{"formula": "CuZrY", "sg": "Cmcm", "xc": "r²SCAN", "cell volume per atom [Å³ per atom]": 21.9}
{"formula": "SnNiF₆", "sg": "R3̄", "case": "under 5 GPa pressure", "xc": "MS-PBEl", "largest atomic spin magnetic moment [μ_B]": 1.772}
{"formula": "MgCaLi₂Br₄Cl₂", "sg": "P1", "case": "ε_[010] = +1%, uniaxial", "xc": "M11", "calculated band gap [eV]": 10.64}
{"formula": "AuLi₂Sb", "sg": "F4̄3m", "xc": "r²SCAN", "wavelength of the reflectance dip [nm]": 490, "dip reflectance [%]": 41}
{"formula": "NbCoSn", "sg": "F-43m", "xc": "r²SCAN", "cell volume per atom [Å³ per atom]": 17.4, "experiment": "volume = 17.57 Å³/atom (diffraction)"}
{"formula": "Fe₅Li₃Na₂O₁₀", "sg": "Pmmn", "xc": "r²SCAN+U+rVV10", "E_f [eV/atom]": -1.85}
{"formula": "SrCN₂(011̄2) grown on Pb₂ZrTiO₆(110) [perovskite (100)]", "xc": "r²SCAN+rVV10", "ideal work of separation (W_sep) [J/m^2]": 1.19, "shortest film–substrate distance [angstrom]": 2.20, "dipole potential step across the interface [eV]": -1.05}
{"formula": "Y₃Ge₇(001) slab", "sg": "Cmmm", "case": "Y₃Ge₂ termination above 5 Ge", "xc": "r²SCAN", "work function Φ [eV]": 3.39}
{"formula": "Mn₂Nb₃Ta", "sg": "Fmm2", "xc": "GGA-PBEsol", "bulk modulus [GPa]": 198}
{"formula": "Ba₂OTe(001)/ZrSe₃(001) stack", "xc": "r²SCAN+rVV10 with HSE06 band edges", "valence band offset (film relative to the substrate) [eV]": 0.906, "conduction band offset (film relative to the substrate) [eV]": 2.38}
{"formula": "Na2ZnGeO4", "sg": "Pc", "case": "(110) surface", "xc": "r²SCAN", "remark": "may be polar", "γ_surf [J/m^2]": 0.78}
{"formula": "rock-salt MgSe", "sg": "Fm-3m", "xc": "HSE06+D3", "E_f [eV/atom]": -1.50, "experiment": "formation enthalpy = -272 kJ/mol, or -1.41 eV/atom (NaCl type (B1), 298 K)"}
{"formula": "InBiBa₂S₅", "sg": "Cmc2₁", "case": "neutral missing sulfur atom (VS), 4a site (0, 0.5, 0.91), S-rich conditions", "xc": "r²SCAN+rVV10", "E_form [eV]": 2.41}
{"formula": "Al₂Au₄Cu", "sg": "R3̄m", "xc": "r²SCAN", "unscreened Drude ħω_p [eV]": 7.13, "minimum unscreened plasma energy over polarizations [eV]": 5.42, "plasmonic figure of merit −ε′/ε″ at 633 nm": 1.8, "total solar absorptance of an opaque surface [%]": 21, "VLT (10 nm film) [%]": 35, "absorptive part ε2 of the interband dielectric function averaged from 800 to 2500 nm": 60}
{"formula": "Al₉Ag₂La₃", "sg": "Immm", "xc": "r²SCAN", "elastic constant C44 [GPa]": 52.4, "elastic constant C55 [GPa]": 60.0, "elastic constant C66 [GPa]": 55.0}
{"formula": "Zn2Si", "sg": "Fm-3m", "case": "-1% biaxial strain in the (001) plane", "xc": "r²SCAN", "lowest ω_opt(Γ) (< 0 if imaginary) [1/cm]": 131.5}
{"formula": "Y₈As₃PSe₄", "sg": "R3̄m", "xc": "r²SCAN", "Drude plasma frequency [eV]": 4.34, "root-mean-square Fermi velocity [×10⁵ m/s]": 7.11, "ρ0λ product [×10⁻¹⁶ Ω m²]": 19.4, "plasma frequency along the direction where it is lowest [eV]": 3.88, "maximum plasma energy ħω_p [eV]": 4.55, "ρ0λ along the best axis [×10⁻¹⁶ Ω m²]": 17.8}
{"formula": "GaInNa₂Te₄", "sg": "I4̄", "xc": "r²SCAN+rVV10 shifted to the HSE06 gap", "calculated E_onset − Eg [eV]": 0.15, "E_onset (direct absorption, α = 10/μm) [eV]": 2.96, "direct absorption coefficient at 589 nm [per μm]": 0.00, "η_max of an ideal 0.5 μm thick solar cell (direct transitions only) [%]": 14.4}
{"formula": "RuCo₃Hf₂", "sg": "R3̄m", "xc": "r²SCAN+SOC", "m_orb(Ru) for M ∥ c [μ_B]": 0.044, "m_orb(Co) for M ∥ c [μ_B]": 0.088, "orbital moment μL of Co for spins parallel to the a axis [μ_B]": 0.104}
{"formula": "CuLi₄P₆O₁₈", "sg": "P1", "xc": "r²SCAN+U", "calculated band gap [eV]": 2.46}
{"formula": "MnMgTeO₆", "sg": "P312", "xc": "r²SCAN+U shifted to the HSE06 gap", "zero-frequency electronic refractive index": 2.07, "high-frequency dielectric constant ε∞": 4.31, "index of refraction at 589 nm": 2.14, "long-wavelength birefringence": 0.181, "refractive-index anisotropy at 589 nm": 0.206, "Abbe's number": 22}
{"formula": "CsAgTe3", "sg": "C2/c", "xc": "r²SCAN+rVV10", "E_f [eV/atom]": -0.47}
{"formula": "BaZrSi2O7", "sg": "P21/c", "xc": "HSE", "calculated minimum direct band gap [eV]": 6.67, "calculated band gap with SOC [eV]": 6.65}
{"formula": "Rh₄TiMg₃", "sg": "P4/mmm", "xc": "GGA-PBEsol", "E_f [eV/atom]": -0.61}
{"formula": "Ti5FeZn4", "sg": "P4/mmm", "xc": "LDA", "lowest ω_opt(Γ) (< 0 if imaginary) [1/cm]": 55.86}
{"formula": "GaMoHfC", "sg": "P3̄m1", "xc": "revTPSS", "average DOS within approximately ±0.2 eV of the Fermi level [states/eV per atom]": 0.324}
{"formula": "Ba7CoV6O21Cl4", "sg": "Cmcm", "xc": "r²SCAN+U", "shortest V–O distance [angstrom]": 1.67, "shortest Co–O distance [angstrom]": 2.10, "shortest Co–Cl distance [angstrom]": 2.54, "shortest Ba–O distance [angstrom]": 2.67, "shortest Ba–Cl distance [angstrom]": 3.16}
{"formula": "IrRhIn2", "sg": "Fm-3m", "case": "(110) surface, 4.5 Å film", "xc": "r²SCAN+SOC", "γ_surf [J/m^2]": 1.37}
{"formula": "Pd₂La₂Ge", "sg": "P4/mbm", "xc": "GGA-PBEsol", "E_f [eV/atom]": -0.80}
{"formula": "alpha-Zn₃P₂", "sg": "P4₂/nmc", "xc": "HSE06+D3", "calculated band gap [eV]": 1.18, "experiment": "band gap = 1.51 eV (300 K)"}
{"formula": "Zr₂BN", "sg": "Cmcm", "case": "phosphorus at an interstitial site (Pᵢ)", "xc": "r²SCAN", "net cell magnetic moment change ΔM for one added P atom [μ_B]": 0.00}
{"formula": "Pt₃RhSr₂Si₄", "sg": "P4̄m2", "xc": "r²SCAN", "elastic constant C11 [GPa]": 193, "elastic constant C12 [GPa]": 75.0, "elastic constant C13 [GPa]": 100, "elastic constant C33 [GPa]": 176, "elastic constant C44 [GPa]": 76.4, "elastic constant C66 [GPa]": 24.6}